DFT results

## CaMgSn5 (space group Cmmm)
DFT-r2SCAN results
plasma frequency: 5.78 eV
rms Fermi velocity: 9.07 ×10⁵ m/s
resistivity times mean free path: 14.3 ×10⁻¹⁶ Ω m²
lowest plasma frequency: 4.74 eV
highest plasma frequency: 6.43 eV
resistivity times mean free path along best axis: 11.5 ×10⁻¹⁶ Ω m²

## NaLiMoF6 (space group C2/c)
r2SCAN+U results
Curie temperature: 0.53 K
mean field temperature: 0.72 K
Curie Weiss temperature: 0.72 K
magnon bandwidth: 0.30 meV
spin wave stiffness: 0.77 meV Å²
exchange stiffness: 0.01 pJ/m

## orthorhombic CoPd (space group Pmma), +1.5% equibiaxial strain in (001)
DFT (LDA) results
magnetic moment: 1.10 μB/atom
experiment: unstrained CoPd (phase not stated): saturation moment per atom = 1.16 μB

## trigonal Na2BaMg(PO4)2 (space group P-3)
r2SCAN shifted to the HSE06 gap results
refractive index at 589 nm (across c): 1.64
refractive index at 589 nm (along c): 1.66

## monoclinic RbTlSiTeSe2 (space group C2/m)
r2SCAN+rVV10 results
field gradient Vzz (Si): -2.12 ×10²¹ V/m²
field gradient's asymmetry (Si): 0.99
field gradient Vzz (Te): -44.3 ×10²¹ V/m²
field gradient's asymmetry (Te): 0.68

## Nb4VMo3 (space group Pmmm)
DFT-r2SCAN results
states at the Fermi level: 0.78 per eV per atom

## monoclinic C7H10N2O6 (space group C2/c)
r2SCAN+rVV10 results
field gradient Vzz (N): -7.04 ×10²¹ V/m²
field gradient's asymmetry (N): 0.39
quadrupole coupling size (N): 3.48 MHz
highest NQR line (N): 2.95 MHz

## Cu2ZnZrS4 (space group I-42m)
DFT-r2SCAN results
hole Frohlich coupling: 1.24
hole polaron binding: 46 meV
mean longitudinal polar phonon: 36 meV

## Y6Ge2AsTe3 (space group C2/m)
r2SCAN+rVV10 results
colour CIELAB (L*): 66
colour CIELAB (a*): 2
colour CIELAB (b*): 2
colour CIELAB (C*): 3

## 4H-SiC, P–Cl complex (P_C–Cl_C)
DFT-HSE06 results
binding energy (positive if they attract) (Fermi level at mid-gap): -1.06 eV
binding energy (positive if they attract) (Fermi level at the conduction band's bottom): 0.19 eV
binding energy (positive if they attract) (between neutral defects): 0.48 eV

## monoclinic BeZn3TeS3 (space group Cm)
DFT-PBEsol results
volume: 19.7 Å³/atom

## hexagonal LiU3O8 (space group P-6)
DFT-HSE06 results
calculated band gap: 3.51 eV

## tetragonal PaPd6Cu (space group P4/mmm)
DFT-r2SCAN results
mean Bader basin volume (Pa): 17.1 Å³
mean Bader basin volume (Pd): 16.2 Å³
mean Bader basin volume (Cu): 12.3 Å³

## ScB4N5 (space group I-4m2)
DFT-r2SCAN results
lowest optical phonon at the zone centre (negative if imaginary): -91.86 cm⁻¹

## tetragonal Ni2PtGa(212) slab (space group P4/mmm)
DFT-r2SCAN results
surface energy: 1.86 J/m2

## monoclinic SrSn3S4 (space group Pm)
DFT-HSE06 results
calculated least direct gap: 1.18 eV
calculated band gap with spin-orbit coupling: 1.13 eV

## cubic Cs3Sn4Cl12 (space group Im-3m)
r2SCAN+rVV10 results
field gradient Vzz (Cs): 0.86 ×10²¹ V/m²
field gradient's asymmetry (Cs): 0.00
quadrupole coupling size (Cs): 0.072 MHz
highest NQR line (Cs): 0.015 MHz
field gradient Vzz (Sn): 1.65 ×10²¹ V/m²
field gradient's asymmetry (Sn): 0.00

## Heusler Ni2TiIn
B3LYP results
formation energy: -0.35 eV/atom
experiment: formation enthalpy = -114 kJ/mol, or -0.2954 eV/atom (298 K, direct reaction calorimetry)

## ZrCuSiAs-type LaZnAsO (space group P4/nmm)
DFT-r2SCAN results
electron Frohlich coupling: 0.795
electron polaron binding: 29 meV
electron polaron mass: 0.29 m_e
hole Frohlich coupling: 1.19
hole polaron binding: 43 meV
hole polaron mass: 0.59 m_e

## orthorhombic Mg3Y2Co2 (space group Cmmm), neutral vacant Y site (Va_Y), periodic cell with 35 atoms
DFT-PBEsol results
density of states within about 0.4 eV of the Fermi level: 0.805 states/eV per atom
spin polarisation near the Fermi level: -23.60 %
net spin moment of the cell: 4.979 μB
largest spin moment on one atom: 0.885 μB

## geikielite (MgTiO3) (space group R-3)
DFT-r2SCAN results
calculated least direct gap: 4.08 eV
experiment: band gap = 3.7 eV (geikielite)

## kesterite Ag2ZnGeS4
DFT-HSE06 results
lattice thermal conductivity along a at 300 K by the Boltzmann equation in HSE06: 1.16 W/(m K)
lattice thermal conductivity along b at 300 K by the Boltzmann equation in HSE06: 1.16 W/(m K)
lattice thermal conductivity along c at 300 K by the Boltzmann equation in HSE06: 1.02 W/(m K)
free path beyond which half of the heat is carried at 300 K by the Boltzmann equation in HSE06: 36.1 nm
mean lattice thermal conductivity with one isotope of each element at 300 K by the Boltzmann equation in HSE06: 1.12 W/(m K)
share of the heat-carrying phonons' scattering that is by four-phonon collisions at 300 K by the Boltzmann equation in HSE06: 28.4 %

## HfPo (space group P63/mmc)
DFT-r2SCAN results
formation energy: -0.17 eV/atom

## BaAl2S4 (space group I422), at 600 K
r2SCAN+rVV10 results
lattice thermal conductivity (a): 1.3 W/(m K)
lattice thermal conductivity (b): 1.3 W/(m K)
lattice thermal conductivity (c): 4.8 W/(m K)

## triclinic C24H34CoN2O10 (space group P-1)
r2SCAN+rVV10 results
elastic constant (C11): 23.8 GPa
elastic constant (C12): 13.9 GPa
elastic constant (C13): 20.6 GPa
elastic constant (C22): 29.3 GPa
elastic constant (C23): 19.2 GPa
elastic constant (C33): 43.8 GPa

## IrPt2Zn3 (space group Cmmm)
DFT-r2SCAN results
resistivity times mean free path along worst axis: 18.8 ×10⁻¹⁶ Ω m²

## tetragonal LaGaO3 (space group P4/mbm)
DFT-r2SCAN results
bulk over shear modulus: 1.87
longitudinal sound speed: 6.75 km/s
transverse sound speed: 3.78 km/s
mean sound speed: 4.20 km/s
Debye temperature: 550 K
minimum lattice thermal conductivity: 1.5 W/(m K)

## tetragonal Ba2MnZn2As2O2 (space group I4/mmm)
DFT-r2SCAN results
bulk modulus: 68 GPa

## tetragonal Al2Se2S (space group I41md)
r2SCAN+rVV10 shifted to the HSE06 gap results
onset of direct absorption at 1 per μm: 4.08 eV
calculated onset above band gap: 0.57 eV
onset of direct absorption at 10 per μm: 4.91 eV
direct absorption at 589 nm: 0.00 per μm
efficiency of an ideal solar cell 0.5 μm thick by direct absorption: 0.2 %

## monoclinic BaSc2Ge3O10 (space group P21/m)
DFT-r2SCAN results
electron Frohlich coupling: 2.41
electron polaron binding: 146 meV
electron polaron mass: 0.91 m_e
hole Frohlich coupling: 8.50
mean longitudinal polar phonon: 59 meV

## rhombohedral Pb3GeSe4 (space group R-3m)
optB88-vdW results
calculated smallest direct gap: 0.171 eV

## KPbVCl6 (space group P312)
DFT-HSE06 results
calculated band gap: 2.44 eV